DFT results

crystal & symmetry & case & theory & remark & maximum zone-center phonon frequency (no LO-TO splitting) [cm-1] & experiment \\
\hline
tetragonal CuCo$_{3}$ & No. 123 & - & EAM (force field) & without LO-TO splitting & 310 & - \\
orthorhombic Pt$_{3}$RhMo$_{4}$ & No. 38 & - & PBEsol & without LO-TO splitting & 263 & - \\
rhombohedral tantalum disulfide & No. 166 & applied [11$\bar{2}$0]–[1$\bar{1}$00] shear of +4.5% & rVV10 & without LO-TO splitting & 360 & unstrained TaS2 (2H, P63/mmc): highest zone-centre phonon = 400 cm⁻¹ (Raman spectroscopy) \\
Ba8Y4CuW3O24 & I4/mmm & - & r²SCAN & has imaginary modes; without LO-TO splitting & 867 & - \\
triclinic Hg$_{3}$GeO$_{4}$ & No. 1 & - & HSE06+D3(BJ) & without LO-TO splitting & 823 & - \\
orthorhombic TiZrSi$_{3}$ & No. 65 & - & PBEsol & without LO-TO splitting & 467 & - \\
Ti2Pd2InSb & I-42d & - & r²SCAN & without LO-TO splitting & 242 & - \\
tetragonal CrW$_{4}$Ta$_{3}$ & No. 123 & - & PET-OMat-S (machine-learned potential) & without LO-TO splitting & 299 & - \\
orthorhombic Cd$_{3}$MgS$_{3}$Te & No. 31 & - & r²SCAN & without LO-TO splitting & 339 & - \\
Co8SnGe & C2/m & - & r²SCAN & without LO-TO splitting & 318 & - \\
trigonal MnTiTe$_{4}$ & No. 164 & applied [11$\bar{2}$0]–[0001] shear of +1.5% & rVV10 & without LO-TO splitting & 258 & - \\
rhombohedral HgCd$_{4}$S$_{5}$ & No. 160 & pressurized to 8 GPa & PET-OMat-S (machine-learned potential) & without LO-TO splitting & 332 & - \\
trigonal Cd$_{4}$S$_{2}$SeTe & No. 156 & -2% strain applied along the [0001] axis & Stillinger-Weber (force field) & without LO-TO splitting & 363 & - \\
rhombohedral Zr$_{2}$Mg$_{3}$ & No. 166 & (0001) plane strained biaxially by +1% & HSE06 & without LO-TO splitting & 242 & - \\
orthorhombic InYRaO$_{4}$ & No. 29 & - & HSE06 & without LO-TO splitting & 658 & - \\
tetragonal RuV & No. 123 & - & LDA & without LO-TO splitting & 75 & - \\
monoclinic RuMgLaSrO6 & Pc, #7 & - & r²SCAN & without LO-TO splitting & 738 & - \\
CaCu2SiS4 & I-42m & - & MACE-MPA-0 (machine-learned potential) & without LO-TO splitting & 490 & - \\
orthorhombic Pb$_{2}$Cs$_{2}$I$_{2}$Cl$_{3}$Br & No. 38 & applied [100]–[001] shear of +5.4% & LDA & without LO-TO splitting & 226 & - \\
W2N & P63/mmc & +3% biaxial strain in the (10-10) plane & PET-MAD-S 1.6 (machine-learned potential) & without LO-TO splitting & 512 & - \\
Heusler GaCo$_{2}$Ta & - & under biaxial strain of -3.6% in the (001) plane, other dimensions fixed & PBEsol & without LO-TO splitting & 256 & - \\
orthorhombic CoMn & No. 51 & - & HSEsol & without LO-TO splitting & 337 & - \\
cubic RhPtSi & No. 216 & - & HSE06 & without LO-TO splitting & 356 & - \\
zinc blende SiGe & - & - & PET-OMat-S (machine-learned potential) & without LO-TO splitting & 399 & Si0.5Ge0.5 (diamond-type random alloy, Fd-3m): highest zone-centre phonon = 490 cm⁻¹ (film, 300 K, Raman scattering) \\
Cd4ZnGa & P4/mmm & - & HSE06 & without LO-TO splitting & 129 & - \\
monoclinic Pt$_{2}$NbTa & No. 12 & (001) plane strained biaxially by +0.8% & r²SCAN & without LO-TO splitting & 213 & - \\
monoclinic Zn$_{2}$Mg$_{3}$O$_{5}$ & No. 12 & (010) plane strained biaxially by +0.75% & MACE-MPA-0 (machine-learned potential) & without LO-TO splitting & 517 & - \\
monoclinic Al$_{2}$GaAs$_{2}$Sb & No. 6 & - & r²SCAN & without LO-TO splitting & 365 & - \\
ScNb3Zr2 & P-62m & on the lattice of ScHf3Zr2 & SevenNet-l3i5 (machine-learned potential) & without LO-TO splitting & 158 & - \\
tetragonal Pt$_{4}$Mo & No. 87 & (001) plane strained biaxially by +1% & PBEsol & without LO-TO splitting & 171 & - \\
rhombohedral Pb$_{3}$Mg$_{2}$S$_{4}$Se & No. 160 & - & PBEsol & without LO-TO splitting & 336 & - \\
tetragonal Cu$_{4}$Al$_{3}$ & No. 139 & - & MACE-MPA-0 (machine-learned potential) & without LO-TO splitting & 331 & - \\